- a-Te-P-Se (13 at.% P and 11 at.% Se, balance Te): r2SCAN with HSE06's shift (remark: a learned potential made the glass) RI at 1550 nm 4.687
- tetragonal Pd$_2$AuZn$_5$ (I4/mmm): r²SCAN (remark: metallic, and in good metals electrons carry most of the heat) Pugh's ratio B/G 3.96, longitudinal sound velocity v$_L$ 4.08 km/s, transverse acoustic velocity 1.77 km/s, Debye velocity 2.00 km/s, T$_D$ 244 K, κ$_{min}$ 0.71 W/mK
- orthorhombic Y$_7$CoSe$_5$ (Cmc2$_1$): r²SCAN mean Y Bader volume 18.2 Å3, mean Co Bader volume 38.0 Å3, mean Se Bader volume 31.4 Å3
- Ca6Si2Sb (Immm): r²SCAN electronic density of states at the Fermi level N(E$_F$) 0.34 per eV per atom
- KLiPO3F·H2O (P21/c): r²SCAN bulk modulus 34 GPa
- Ni2Cu5Al (P4/mmm), spin-orbit: if heavy: r²SCAN ρ$_{ph}$(300 K) along the best-conducting direction (r2SCAN, SOC-corrected where applicable) 2.86 μΩ·cm, resistivity along the most resistive direction divided by that along the least resistive (r²SCAN, any spin-orbit correction included) 1.20, phonon contribution to the resistivity at 77 K from Ziman's formula with the r2SCAN functional and any spin-orbit coupling (SOC) correction 0.45 μΩ·cm, d ln ρ$_e$-ph/dT at room temperature (r2SCAN, SOC-corrected where applicable) 0.370 % per K, r2SCAN Drude scattering time τ of electrons at room temperature, including any SOC correction 32.6 fs, bare plasma frequency from the r2SCAN functional, after any correction for spin-orbit effects 6.83 eV
- tetragonal HgSb$_2$ (I4$_1$/amd): r2SCAN+rVV10 interband ε$_2$ at 0.5 eV 99, interband ε$_2$ at 0.75 eV 69, interband ε$_2$ at 1 eV 70, interband ε$_2$ at 1.25 eV 65, interband ε$_2$ at 1.5 eV 47, interband ε$_2$ at 2 eV 27
- cubic spinel zinc gallate, +3% uniaxial strain parallel to [110]: GFN1-xTB (tight binding) (remark: without LO-TO splitting) highest-frequency Γ mode without LO–TO splitting 504 cm-1; vs lab value: unstrained ZnGa2O4 (Fd-3m): highest zone-centre phonon 706 cm⁻¹ (powder, Raman)
- monoclinic C$_{16}$H$_{22}$N$_8$O (C2): r2SCAN+rVV10 N 2p electron count per atom (filled states) 3.6, normalized first moment of the occupied N 2p projected density of states about the VBM -5.19 eV
- orthorhombic Na$_3$Au$_5$S$_4$ (Ccc2), temperature: 300: Boltzmann equation in PET-MAD, on a structure that the potential relaxed and DFT didn't mean phonon thermal conductivity κ$_{ph}$ at room temperature from the Peierls-Boltzmann equation with a learned interatomic potential 0.57 W/mK, κ$_L$ along the highest-κ$_L$ direction (BTE, MLIP, 300 K) 0.68 W/mK, κ$_L$ along the lowest-κ direction at room temperature (MLIP, BTE) 0.39 W/mK, lattice thermal conductivity anisotropy ratio κ$_{max}$/κ$_{min}$ at room temperature (BTE, machine-learned potential) 1.72, isotopically pure mean κ$_L$ at room temperature (MLIP, BTE) 0.57 W/mK, average fractional linewidth Γ/ω at room temperature from the phonon BTE with an ML potential 5.00 %
- θ-Al$_2$Cu, Ti$_{Cu}$ center, with 12.5% titanium: LDA DOS near E$_F$ (about ±0.4 eV) 0.385 states/eV per atom
- tetragonal MnNi$_6$Rh (P4/mmm): r²SCAN bare plasma frequency ω$_{pl}$ 5.80 eV, Fermi-surface rms average of v$_F$ 3.92 ×10⁵ m/s, product of electrical resistivity ρ and carrier mean free path λ 8.06 ×10⁻¹⁶ Ω m², ω$_p$,min 5.78 eV, maximum plasma energy ħω_p 5.81 eV, electrical resistivity times electron mean free path (ρ·λ) for transport along the best axis 7.52 ×10⁻¹⁶ Ω m²
- ThNi2RuBe2 (Cmmm), (221) surface, no spin: r²SCAN work function Φ 3.88 eV
- orthorhombic calcium diantimonide (Pnma): HSE06 calculated band-gap energy (incl. SOC) 0.00 eV; vs lab value: CaSb2 (P21/m): band gap 0 eV (a metal, no gap)
- C8H8Cu2N8 (P21/c), C vacancy, site 4e at 0.44 0.56 0.8, in equilibrium with the phases into which the crystal would decompose: r2SCAN+rVV10 with HSE06 band edges defect formation energy at mid-gap 1.56 eV
- trigonal PtAl$_5$ (P$\bar{3}$m1), at the lattice parameters of NiAl$_5$: PBEsol lowest zone-centre optic mode frequency (negative when imaginary) 76.56 cm-1